{"formula": "U(PO₄)F", "sg": "Pnma, No. 62", "xc": "r2SCAN+U", "mean atomic volume [A^3/atom]": 13.9}
{"formula": "SnV7(BO3)8", "sg": "R-3", "xc": "r2SCAN+U", "mean atomic volume [A^3/atom]": 9.2}
{"formula": "Co₃(C₂O₄)(SeO₃)₂", "sg": "C2/m, No. 12", "xc": "r2SCAN+U", "mean atomic volume [A^3/atom]": 12.3}
{"formula": "AgCrZrS₄", "sg": "P2₁/m, No. 11", "xc": "r²SCAN", "mean atomic volume [A^3/atom]": 20.2}
{"formula": "ZrPtSn", "sg": "F4̄3m, No. 216", "case": "[001] axis strained uniaxially by +3%", "xc": "BEEF-vdW", "mean atomic volume [A^3/atom]": 22.4}
{"formula": "GeRuSiO₆", "sg": "P3̄1m, No. 162", "xc": "r²SCAN", "mean atomic volume [A^3/atom]": 8.8}
{"formula": "RbLi₃(NO₃)₄", "sg": "R32, No. 155", "xc": "r²SCAN", "mean atomic volume [A^3/atom]": 11.6}
{"formula": "Ho₃CuSiS₇", "sg": "P6₃, No. 173", "xc": "r²SCAN", "mean atomic volume [A^3/atom]": 19.8}
{"formula": "WC-type ZrTe", "case": "[112̄0] axis strained uniaxially by -0.75%", "xc": "OFR2", "mean atomic volume [A^3/atom]": 23.6, "measured": "unstrained ZrTe (P-6m2): volume = 23.68 Å³/atom (diffraction)"}
{"formula": "GeB₂Se₅", "sg": "Cmcm, No. 63", "xc": "r2SCAN+rVV10", "mean atomic volume [A^3/atom]": 25.4}
{"formula": "Pd5Pt7Al4", "sg": "Amm2", "xc": "TM", "mean atomic volume [A^3/atom]": 14.5}
{"formula": "Ga₅N₄Sb", "sg": "R3m, No. 160", "case": "(0001)-plane biaxial strain: +1%", "xc": "r2SCAN+rVV10", "mean atomic volume [A^3/atom]": 14.7}